First-principles data

With r2SCAN, we obtain for AuP2 (space group Cmmm) a mean Bader charge on gold atoms of -0.07 e and a mean Bader charge on phosphorus atoms of 0.03 e.
Calculations on Pb2BrCl3 (space group P3m1) with r²SCAN+rVV10 yield an in-plane (ab) electron effective mass of 0.45 m_e and an effective mass of electrons along the crystallographic c axis of 29 m_e.
Experimentally, Tm2ZnS4 (Pnma) has a = 13.308, b = 7.769, c = 6.285 Å (diffraction, on the paper's own axes). With revPBE+D3, we obtain for Tm2ZnS4 (space group Pnma) a lattice parameter along the a axis of 13.154 Å, a cell parameter along the b axis of 7.675 Å and a cell length c of 6.228 Å.
In experiments on unstrained Ba2OTe (P4/nmm), the optical gap is 3.0 eV (approximate value). With HSE06, we obtain for Ba2OTe (space group P4/nmm) (on the lattice of Sr2OTe) a computed min. direct gap of 2.288 eV.
With r²SCAN with HSE06 band edges, we obtain for a H interstitial defect in β-Lu2Si2O7 (in the growth that favours it most) an E_f(q = +1, EF = E_VBM) of -2.01 eV, an E_f(q = 0, EF = E_VBM) of 3.17 eV and an E_f(q = -1, EF = E_VBM) of 6.41 eV.
Calculations on tungsten carbide (11-20) [P-6m2] on FeNi3 (111) [Pm-3m] with r²SCAN+rVV10 yield a work of separation (WoS) of 4.45 J/m^2, a shortest interfacial contact distance of 1.95 Å and a contact potential difference Φ(film) − Φ(substrate) of -0.420 eV.
With HSE06, we obtain for Cu3MgCdIn3Si4S16 (space group P-4) a computed band gap including spin-orbit coupling of 2.73 eV.
With r²SCAN+rVV10 shifted to the HSE06 gap, we obtain for C26H34Br2N2 (space group P-1) an E_onset (direct absorption, α = 1/μm) of 4.84 eV, a computed absorption edge offset above Eg of 0.10 eV, an E_onset (direct absorption, α = 10/μm) of 5.45 eV, a direct absorption coefficient at 589 nm of 0.00 per μm and a η_max of an ideal 0.5 μm thick solar cell (direct transitions only) of 0.0 %.